Computed values

r2SCAN meta-GGA run on monoclinic Cu3AsSe3S (Cm, No. 8) finished: heat of formation = -0.21 eV/atom
vdW-DF3-opt2 run on dolomite CaMg(CO3)2 finished: C33 = 112 GPa, C44 = 42.4 GPa, C66 = 68.6 GPa [expt.: C33 112.8 GPa (ultrasonic), C44 39.8 GPa (dolomite, 298 K)]
r2SCAN meta-GGA run on MgZnW2N4 (P-3m1) finished: position of the strongest infrared absorption band = 563 cm^-1, absolute infrared intensity of the most intense band = 1636 km/mol, sum of IR intensities = 4992 km/mol, highest polar longitudinal optical phonon frequency = 803 cm^-1
r2SCAN meta-GGA run on Co7Ge (Fm-3m) finished: cell volume per atom = 11.2 Å³/atom
r2SCAN meta-GGA run on cubic YCu4Au (F-43m, No. 216) finished: theoretical band-gap energy = 0.00 eV
r²SCAN+U run on triclinic Nd4V5Si4O22 (P-1, No. 2) (remark: 4f levels left out) finished: E above hull = 0.0 meV/atom, mass density = 5.28 g/cc, net moment of the non-4f electrons = 9 μB per formula unit
vdW-DF run on tetragonal Fe4Pd4Pt5 (I4/m, No. 87) (remark: doubtful: it includes the strain energy of another functional's geometry) finished: heat of formation = -0.12 eV/atom
HSE06 hybrid DFT run on monoclinic BiVO3 (P21/c, No. 14) finished: electronic contribution to the dielectric constant = 6.48, index of refraction (n) = 2.55, linear birefringence = 0.058, normal-incidence reflectivity from ε∞ = 0.190, electronic part of the polarisability (αel) = 9.27 Å³ per formula unit
r²SCAN with independent particles and G0W0's gap, at 589 nm run on triclinic Mg2Ti3O8 (P-1, No. 2), gap: G0W0, wavelength: 589, thickness: 500 finished: refractive index at 589 nm (for photon energies below the direct gap) = 2.08, refractive-index anisotropy Δn at 589 nm (when below the direct energy gap) = 0.217
r2SCAN meta-GGA run on tetragonal Co2Ir6Ga (P42/mnm, No. 136) finished: Co-site μ_spin magnitude (incl. SOC) = 1.98 Bohr magnetons, Ir-site μ_spin magnitude (incl. SOC) = 0.17 Bohr magnetons, total spin moment (SOC included) = 4.83 μB per formula unit
r²SCAN+U run on triclinic Bi25TiO39 (P1, No. 1) finished: mean Bader charge on bismuth atoms = 1.85 e, mean Bader charge on titanium atoms = 2.23 e, mean Bader charge on oxygen atoms = -1.24 e
r2SCAN meta-GGA run on SrLa2Zn6 (P6/mmm) finished: wavenumber shift per unit pressure of the highest-lying mode = 5.0 cm-1/GPa, Grüneisen parameter of the highest-frequency mode = 1.50, minimum Grüneisen coefficient of vibrational modes with wavenumbers of at least 50 cm-1 = 0.9, bulk modulus of elasticity = 47 GPa
r²SCAN+rVV10 run on Zr(0001) on top of InGaN2(010) [wurtzite (10-10)] finished: d_min (film–substrate) = 2.03 Å, interfacial dipole energy = 0.02 eV
r²SCAN+U run on rhombohedral TiNb3O6 (R-3, No. 148), at 300 kelvin finished: phonon thermal conductivity along the a axis = 12 W/(m K), lattice thermal conductivity along the b axis = 12 W/(m K), κL,c = 14 W/(m K)
r²SCAN+U run on monoclinic Nb9MoO25 (C2, No. 5) finished: Nb-projected mean phonon frequency = 249 cm^-1, Mo-projected mean phonon frequency = 295 cm^-1, O-projected mean phonon frequency = 414 cm^-1
r2SCAN meta-GGA run on monoclinic VO2F (Cc, No. 9) finished: cell volume per atom = 12.2 Å³/atom
r2SCAN meta-GGA run on hexagonal Sc2RhSi3 (P63/mmc, No. 194) finished: single-crystal elastic constant C11 = 295 GPa, single-crystal elastic constant C12 = 120 GPa, single-crystal elastic constant C13 = 50.9 GPa, single-crystal elastic constant C33 = 161 GPa, single-crystal elastic constant C44 = 56.3 GPa
r2SCAN meta-GGA run on monoclinic MnAl2 (C2/c, No. 15) finished: mean Bader atomic volume of manganese = 17.4 Å³, mean Bader atomic volume of aluminum = 12.5 Å³
r²SCAN with HSE06 band edges run on Ba2ScSbO6 (Fm-3m), Mg on Sc's site (remark: further charges may be stable) finished: zero-phonon transition energy for electron capture by the q = 0 defect = 4.67 eV, Franck-Condon shift dFC for capture of an electron by a center of charge 0 = 0.91 eV, mean phonon energy Eph for capture of an electron by the 0 charge state = 54 meV, Huang–Rhys factor (lower bound) for electron capture in the 0 charge state = 16.8, classical electron capture barrier for charge state 0 = 3.91 eV, peak emission energy Eem for electron capture at charge 0 (if radiative) = 3.77 eV
r²SCAN+rVV10 run on monoclinic NaAlVO4F (C2/c, No. 15) finished: elastic shear modulus = 55 GPa, Young's modulus = 137 GPa
r²SCAN with HSE06 band edges run on orthorhombic Bi2SiO5 (Cmc21, No. 36), P_Si, under the most favorable growth conditions for the defect finished: defect formation energy E^f for a mid-gap Fermi level = 0.26 eV
r²SCAN+U and HSE06 run on monoclinic NbV3O8 (Cm, No. 8) finished: single-crystal elastic constant C46 = -8.4 GPa
GGA-PBEsol run on orthorhombic Ba4Sr6CoPd (Pmmm, No. 47) finished: heat of formation = 0.02 eV/atom
r²SCAN + SOC run on Cu2MgIn2S5 (Cm) (remark: The undoped crystal's own electrons and holes change the coefficient by 10 μV/K or more up to 10¹⁹ per cm³ at 600 K and up to 10¹⁹ at 900 K, and the second set's often at heavier doping and lower temperature too. Those values, of which some even have their sign reversed, hang on the gap, and on giving electrons and holes the same relaxation time. r2SCAN usually makes a gap too narrow) finished: undoped Seebeck coefficient at 300 K = -443 μV/K, undoped Seebeck coefficient at 600 K = -240 μV/K, undoped Seebeck coefficient at 900 K = -180 μV/K